Calculated properties

CoSi2(111) (fluorite structure)/Na(110) interface | r2SCAN+rVV10 | work of interfacial separation per unit area: 1.91 J m⁻² | adhesion energy Wad (capped at twice the metal's surface energy): 0.53 J m⁻² | Young contact angle θY: 0 ° | interface spacing: 2.03 angstrom
Cu2 Si1 Te3 (Cc), arsenic dopant on a tellurium site (As(Te)) (site 3 of 3), 1-in-18 replacement | r2SCAN | ΔE_sub: 0.5 eV
Ga3 In1 N4 (R3m) | GW (G₀W₀@r2SCAN) | calculated direct gap Eg,dir: 1.654 eV [lab value: Ga3 In1 N4 (alloy, P63mc): band gap = 2.55 eV (film, 105 nm, 295 K, optical transmission)]
Ga2 S1 Se1 (P63mc) | TASK | calculated Eg^dir − Eg (TASK): 0.29 eV
TiTa2W5 (I4/mmm) | r2SCAN | calculated Eg: 0.0 eV
Ce2 K2 Mn1 Se6 (C2/m) | r2SCAN + SOC | orbital moment μL of Ce for b-axis magnetisation: -0.083 μ_B
I1 In1 (Cmcm) | vdW-DF-cx | calculated minimum direct band gap: 1.07 eV
O16 Sr2 Zr7 (R-3), conduction electrons | r2SCAN + SOC | absolute Seebeck coefficient S(T = 900 K) at doping level N = 1e+18 cm⁻³: -842 μV/K | absolute Seebeck coefficient S(T = 900 K) at doping level N = 1e+19 cm⁻³: -644 μV/K | absolute Seebeck coefficient S(T = 900 K) at doping level N = 1e+20 cm⁻³: -445 μV/K | absolute Seebeck coefficient S(T = 900 K) at doping level N = 1e+21 cm⁻³: -247 μV/K
Ag2 Be1 Ge1 Te4 (I-42m) | PBEsol (remark: without LO-TO splitting) | ω_max(Γ): 451 cm-1
Br5 Cl1 Fr2 Mn2 (Amm2) | PBEsol (remark: not the ground state) | electron effective mass: 1.43 m_0
a-Si29B34N21H16 (density 2.310 g/cm³) | r2SCAN (remark: a learned potential made the glass) | DC dielectric constant: 11.404
zircon-type HfSiO4, boron–aluminum defect pair (B(Si)–Al(Si)) | r2SCAN (remark: the host may rearrange around Al_Si–B_Si(+1); Al_Si–B_Si can rearrange into a lower defect) | pair binding energy (positive if bound) for (Al(Si)–B(Si))• from Al(Si)× + B(Si)•: 0.04 eV
B4 Fe3 La1 O12 (R32) | r2SCAN+U | Néel temperature: 34 K | mean-field critical temperature: 55 K | Weiss constant θ: -93 K | magnon bandwidth: 7.1 meV | spin-wave velocity along the fastest direction: 2.8 km s⁻¹ | velocity of the slowest spin waves: 2.1 km s⁻¹ [lab value: Néel temperature = 22 K (by magnetisation and heat capacity, on a polycrystal)]
tetragonal HfSiS(001)/tetragonal Cu2HgGeS4(001) interface | r2SCAN+rVV10 (remark: this method failed a lab check: work of separation) | interface separation energy: 0.38 J m⁻²
MgO2 (Pa-3), Hf substituting for Mg, 1 in 8 | HSE06 | calculated largest gap near EF: 4.169 eV | calculated energy gap between occupied and unoccupied states: 4.169 eV [lab value: MgO2 (Pa-3): optical gap = 4.41 eV (nanostructure, UV-Vis absorption)]
Cr3Ta8O24 (Imm2) | r2SCAN+U | spin contribution to the total magnetic moment with SOC: 9.97 μB per formula unit
Co1 Mn2 Mo1 (Fm-3m) | r2SCAN | ε″ (interband, 0.5 eV): 14 | ε″ (interband, 0.75 eV): 21 | ε″ (interband, 1 eV): 31 | ε″ (interband, 1.25 eV): 26 | ε″ (interband, 1.5 eV): 37 | ε″ (interband, 2 eV): 32
Ag1 Ir1 Sc1 Zr1 (F-43m) | r2SCAN | mean net atomic charge of Sc from Bader analysis: 1.61 e | mean net atomic charge of Zr from Bader analysis: 1.61 e | mean net atomic charge of Ir from Bader analysis: -2.27 e | mean net atomic charge of Ag from Bader analysis: -0.94 e
(11-20) Gd1 Hg3 surface (P63/mmc) | PBEsol | workfunction: 4.1 eV
Br2 Fe2 S1 (C2) | r2SCAN | formation energy per atom: -0.6 eV per atom
Ag2 F5 Ni1 (Pbam) | r2SCAN+U | 11 component of the elastic stiffness tensor in Voigt notation: 78.4 GPa | 12 component of the elastic stiffness tensor in Voigt notation: 44.3 GPa | 13 component of the elastic stiffness tensor in Voigt notation: 48.7 GPa | 22 component of the elastic stiffness tensor in Voigt notation: 154 GPa | 23 component of the elastic stiffness tensor in Voigt notation: 83.6 GPa | 33 component of the elastic stiffness tensor in Voigt notation: 147 GPa
MgPd5Ga (P4/mmm) | r2SCAN | 11 component of the elastic stiffness tensor in Voigt notation: 194 GPa | 12 component of the elastic stiffness tensor in Voigt notation: 96.8 GPa | 13 component of the elastic stiffness tensor in Voigt notation: 136 GPa | 33 component of the elastic stiffness tensor in Voigt notation: 150 GPa | 44 component of the elastic stiffness tensor in Voigt notation: 59.2 GPa | 66 component of the elastic stiffness tensor in Voigt notation: 48.5 GPa
Li3 Mg2 O6 Pd1 (C2/m) | r2SCAN | magnetization M: 0.1 Bohr magnetons per atom
LiAgO (F-43m) | r2SCAN | formation energy per atom: -0.7 eV per atom